At the r²SCAN+rVV10 level, ordered Sr0.5Ca0.5Ga3 in Imm2, #44 shows a mean atomic volume of 21.3 Å3/atom.
According to r²SCAN+rVV10, MgCd2P2 in P-3m1 has a mean atomic volume of 20.3 Å3/atom.
According to EAM (force field), Zr2Ag in I4/mmm (-0.75% biaxial strain in the (001) plane) (remark: doubtful: it relaxed to a cell whose proportions differ from the given one's by over 8%) has a mean atomic volume of 21.4 Å3/atom. When unstrained Zr2Ag (I4/mmm) is measured, the volume is 21.08 Å³/atom (diffraction).
At the PBE level, defect chalcopyrite HgIn2Te4 in I-4 shows a mean atomic volume of 37.2 Å3/atom. Experimentally, HgIn2Te4 (I-4) has a volume of 33.81 Å³/atom (diffraction).
At the r2SCAN level, HfPdSi in F-43m, #216 shows a mean atomic volume of 18.3 Å3/atom. In experiments on HfPdSi (Pnma), the volume is 16.05 Å³/atom (diffraction).
According to r2SCAN, NaLi2AlH6 in P21/c, #14 has a mean atomic volume of 9.4 Å3/atom.
According to GFN1-xTB (tight binding), In2Ga5P7 in R3m, #160 (+4.5% [1-100] uniaxial strain) has a mean atomic volume of 23.8 Å3/atom.
According to r2SCAN, CoPdAs in P4/nmm, #129 has a mean atomic volume of 13.7 Å3/atom.
At the r2SCAN level, ordered Ge0.5Si0.5 in P-6m2, #187 shows a mean atomic volume of 21.3 Å3/atom.
At the PBE level, hcp Mg in P63/mmc (+1.5% biaxial strain in the (0001) plane) shows a mean atomic volume of 23.4 Å3/atom. As measured, unstrained Mg (P63/mmc) has a volume of 23.79 Å³/atom (diffraction).
According to PBE, CsPO3 in Pnma has a mean atomic volume of 20.9 Å3/atom.
According to r2SCAN, LaAgO2 in I41/amd, #141 has a mean atomic volume of 16.7 Å3/atom.